lithium niobite (LiNbO2) by r²SCAN -> volume per atom 10 Å3/atom; vs experimental value: volume = 9.66 Å³/atom (diffraction)
AgAu4Zn7 (space group P-1) by r²SCAN -> Fermi-level DOS projected onto Ag 4d orbitals (per eV per Ag atom) 0.030, Fermi-level DOS projected onto Au 5d orbitals (per eV per Au atom) 0.048, Fermi-level DOS projected onto Zn 3d orbitals (per eV per Zn atom) 0.004
AgInTeSe (space group Cc), Se vacancy by r2SCAN+rVV10 with HSE06 band edges -> N_unpaired (q = +2) 0.00, N_unpaired (q = 0) 0.00, N_unpaired (q = -1) 1
Cd4HgZnS6 (space group P3m1) by MACE-MPA-0 (machine-learned potential) -> bulk modulus B0 52 GPa
VFeRu (space group P-3m1) by r²SCAN -> vanadium 3d occupation number per atom 3.9, occupied V 3d band centre relative to EF -2.47 eV, iron 3d occupation number per atom 6.6, occupied Fe 3d band centre relative to EF -3.02 eV, ruthenium 4d occupation number per atom 7.4, occupied Ru 4d band centre relative to EF -3.29 eV
Mn3Ga (space group P63/mmc) by GGA-PBEsol (remark: not the ground state; doubtful: the cells may be in different spin or electronic states, so their differences needn't come from the stated change) -> net spin moment 0.8 Bohr magnetons per atom; vs experimental value: Mn3Ga (tetragonal D0_22, I4/mmm): saturation moment per atom = 0.25 μB (approximate value)
low quartz (SiO2), pair made of a C dopant on a Si site and a Ga dopant on a Si site by PBE0 -> complex binding energy (C(Si)^{0} + Ga(Si)^{0} → (C(Si)-Ga(Si))^{0}, isolated defects minus complex) 1.24 eV, complex binding energy (C(Si)^{0} + Ga(Si)^{-1} → (C(Si)-Ga(Si))^{-1}, isolated defects minus complex) 0.51 eV
Sc6Sn2C (space group Fm-3m) by r²SCAN -> ε2^inter(3 eV) 12, ε2^inter(5 eV) 12
BaCuP2O7 (space group P-1) by r²SCAN -> C44 28.7 GPa, C55 28.7 GPa, C66 20.1 GPa, C14 -2.9 GPa, C15 0.2 GPa, C16 5.7 GPa
Y2CuAu (space group Amm2) by r²SCAN -> theoretical band gap 0.0 eV
NbF4 (space group I4/mmm), temperature: 300 K by r2SCAN+rVV10 -> κph 4.4 W/(m·K), lattice contribution to thermal conductivity in the isotopically pure limit 4.4 W/(m·K), κL at 100 nm grain size 4.0 W/(m·K), lattice thermal diffusivity 1.7 mm²/s, isochoric volumetric heat capacity 2.62 MJ/(m³ K), heat-capacity-weighted anharmonic phonon linewidth as a percentage of frequency 5.4
Cu2Cd0.5Fe0.5GeSe4 (space group I-42m), randomly mixed alloy by r²SCAN -> formation energy from the elements -0.4 eV atom⁻¹
C7H5CuN5O3 (space group P-1) by r2SCAN+rVV10 -> shear modulus G 8.8 GPa, Young's modulus 22.9 GPa, Poisson's ratio σ 0.30, ρ 2.07 g/cm³, B 13.9 GPa, universal anisotropy factor AU 7.5
MgCN2 (space group R-3m), +2% biaxial strain parallel to (0001) by HSE -> theoretical direct band gap 5.652 eV
Y4BCl6 (space group Pbam) by r2SCAN+rVV10 -> yttrium 4d occupation number per atom 1.7, occupied Y 4d band centre relative to EF -3.53 eV, boron 2p occupation number per atom 2.7, occupied B 2p band centre relative to EF -1.47 eV, chlorine 3p occupation number per atom 5.4, occupied Cl 3p band centre relative to EF -5.85 eV
NaTlUF6 (space group P-31c) by HSE -> largest magnitude of the magnetisation integrated over one U-centred atomic sphere 1.66 μ_B
GaBAsSb (space group Pmm2) by LDA -> bulk modulus B0 87 GPa
tetragonal SrHfO3, (110) surface plane, O-terminated, with Hf2O2 beneath, from the bulk band edges by r²SCAN -> surface IP 6.1 eV
KFeNpN3 (space group P-1) by r²SCAN -> net spin moment 0.0 Bohr magnetons per atom
amorphous As11Te89 by r2SCAN+rVV10 (remark: a learned potential made the glass; its conductivities tend to be high) -> Cahill-Pohl minimum thermal conductivity at 300 K 0.23 W/(m·K), Cahill minimum lattice thermal conductivity κ_min at high temperature 0.23 W/(m·K), longitudinal acoustic velocity 2.17 km s⁻¹, transverse elastic wave velocity 1.14 km s⁻¹
apatite Ca5(PO4)3F by AM05 -> bulk modulus B0 84 GPa; vs experimental value: bulk modulus = 94 GPa (apatite, powder, natural mineral, isotropic compact, extrapolated from high pressure to full density, ultrasonic wave propagation)
spinel LiCrGeO4 (space group Imma) by HSE -> theoretical band gap 4.5 eV
In0.75Ga0.25As/In0.875Al0.125As on GaSb(001) by HSE06 with spin–orbit coupling -> Ec(In0.875Al0.125As) - Ec(In0.75Ga0.25As) 0.156 eV, Ev(In0.75Ga0.25As) - Ev(In0.875Al0.125As) 0.098 eV, theoretical band gap Eg of In0.75Ga0.25As 0.194 eV, theoretical band gap Eg of In0.875Al0.125As 0.448 eV
rhombohedral perovskite BiAlO3, vacant O site by DD-RSH-CAM (remark: further charges may be stable) -> trap level Et − Ev (+2/0) 3.26 eV, trap depth Ec − Et (+2/0) 1.43 eV, trap level Et − Ev (0/−2) 4.24 eV, trap depth Ec − Et (0/−2) 0.45 eV